Simulation summary

When perovskite PrCoO3 (space group Pnma) is calculated with r2SCAN, the density is 7.56 g/cm³. When it is measured, the density is 7.575 g/cm³ (perovskite, from unit-cell volume).

When EuPt2In (space group P63/mmc) is calculated with PBE, the magnetic moment is 0.0 μB/atom.

We ran r2SCAN on WMoC2 (space group Imm2) and found that its calculated band gap is 0.0 eV. In experiments on WMoC2 (hexagonal, P-6m2), the band gap is 0 eV (a metal, no gap).

When CaCCl (space group C2/m) is calculated with r2SCAN, the magnetic moment is 0.0 μB/atom.

When In2GaN3 (space group Immm) is calculated with PBEsol, the lowest optical phonon at the zone centre (negative if imaginary) is -148.2 cm⁻¹.

When AuZnAs (space group F-43m) is calculated with PET-OMat-S (machine-learned potential), the lowest optical phonon at the zone centre (negative if imaginary) is 22.99 cm⁻¹.

When Cd2Cl3 (space group C2/m) is calculated with r2SCAN+rVV10 (remark: without LO-TO splitting), the highest zone-center phonon is 235 cm-1.

When KNa3I4 (space group Pm-3m) is calculated with PBE, the bulk modulus is 14 GPa.

When K2PdBi2 (space group Cmcm) is calculated with r2SCAN+rVV10, the density is 6.00 g/cm³, the energy above competing phases is -10 meV/atom and the cohesive energy is 2.73 eV/atom.

We ran MACE-MPA-0 (machine-learned potential) on the (10-10) surface of Cd3In (space group R-3m) (4.8 Å film) and found that its surface energy is 0.4 J/m2.

We ran r2SCAN on Li4MgRhO6 (space group C2) and found that its largest atomic moment is 1.25 μB, its magnetisation is 0.00 T and its lead of parallel spins over the best other order is -22 meV per magnetic atom.

We ran PBEsol on half-Heusler ScNiBi and found that its density is 8.855 g/cm³, its mean distance to the nearest neighbour is 2.670 Å, its lattice constant a is 6.167 Å and its mean distance from the Sc site to its 4 nearest neighbours is 2.670 Å. Experiment gives it a = 6.19 Å (half-Heusler (MgAgAs type), single crystal, X-ray diffraction).

When a 2D form of HfSeS (space group P3m1) (4L) is calculated with PBE+D3(BJ), the cleavage energy is 0.4 J/m2.

We ran LDA on InBNP (space group P3m1) and found that its lowest optical phonon at the zone centre (negative if imaginary) is 131.0 cm⁻¹.

When zinc-blende CdS (space group F-43m) is calculated with r2SCAN+D3(BJ), the volume is 25 Å³/atom. Experiment gives it a volume of 24.81 Å³/atom (diffraction).

When K2TaO3(OH) (space group Cm) is calculated with HSE06, the calculated least direct gap is 4.64 eV.

We ran r2SCAN on B3As2N (space group P3m1) and found that its calculated band gap is 0.0 eV.

When PCl4 (space group P2_1) is calculated with r2SCAN+rVV10, the density is 2.14 g/cm³, the energy above competing phases is 27 meV/atom and the cohesive energy is 2.58 eV/atom.

When Mg4NiS5 (space group P-3m1) is calculated with r2SCAN (remark: the magnetic order is undecided), the largest atomic moment is 1.46 μB, the magnetisation is 0.14 T and the lead of parallel spins over the best other order is 0.0 meV per magnetic atom.

When K2Co2O3 (space group C2) is calculated with r2SCAN+U, the formation energy is -1.3 eV/atom.

When Cs2HgPb (space group Cmcm) is calculated with PBE, the volume is 50 Å³/atom.

We ran PET-MAD, anharmonic (SCPH) (on a structure that the potential relaxed and DFT didn't) on CsAgI2 (space group I-4m2) (temperature: 300) and found that its lowest static frequency in the superlattice at 300 K by SCPH in a learned potential is 14 cm⁻¹, its static frequency of the softest mode that doubles the cell at 300 K by SCPH in a learned potential is 21 cm⁻¹, its static frequency of the lowest optical mode at Γ, if it's polar, at 300 K by SCPH in a learned potential is 35 cm⁻¹, its anharmonicity σ at 300 K by SCPH in a learned potential is 0.43, its vibrational free energy at 300 K by SCPH in a learned potential is -103.0 meV per atom and its temperature from which it is stable by SCPH in a learned potential is 0.0 K.

We ran PBEsol on InAlP2 (space group P-4m2) (+0.8% axial strain in the [110] direction) and found that its longitudinal speed of sound in a polycrystal is 5.833 km/s, its transverse speed of sound in a polycrystal is 3.201 km/s and its elastic Debye temperature is 374.7 K.

When orthorhombic BeSiN2 (space group Pna21) is calculated with PBE, the shear modulus is 173 GPa and the Young's modulus is 411 GPa.